Simulation summary

[PET-MAD-S 1.6 (machine-learned potential)] TiMoRu2 in No. 123, ε_biax = +0.8% in the (100) plane: volume = 14.7 Å³/atom
[PET-OMAD-S (machine-learned potential)] Ga2AsBi in No. 122: volume = 26.8 Å³/atom
[DFT-r2SCAN] YRh3Ga2 in No. 191: volume = 16.8 Å³/atom
[rVV10] C4H4I2CdN2 in No. 15: volume = 16.2 Å³/atom
[DFT-r2SCAN] La3Pd2Ag3 in No. 63: volume = 24.4 Å³/atom
[MACE-MPA-0 (machine-learned potential)] cubic BaFeO3 in Pm-3m: volume = 13.1 Å³/atom; vs expt.: BaFeO3 (R3m): volume 13.08 Å³/atom (293 K, diffraction)
[DFT-r2SCAN] CsCl-type SrS: volume = 24.4 Å³/atom; vs expt.: SrS (Fm-3m): volume 27.27 Å³/atom (diffraction)
[DFT-r2SCAN] Sc3RhSi3 in Pnma: volume = 17.1 Å³/atom
[r²SCAN+D4] CdClF in No. 129: volume = 16.7 Å³/atom
[DFT-r2SCAN] rocksalt CaS in No. 225: volume = 23.1 Å³/atom; vs expt.: volume 23.03 Å³/atom (diffraction)
[DFT-r2SCAN] HgZnSeS in No. 9, [010] axis strained uniaxially by +1.2%: volume = 24.2 Å³/atom
[DFT-HSE06] Zr2Ir3In2 in No. 166: volume = 18.9 Å³/atom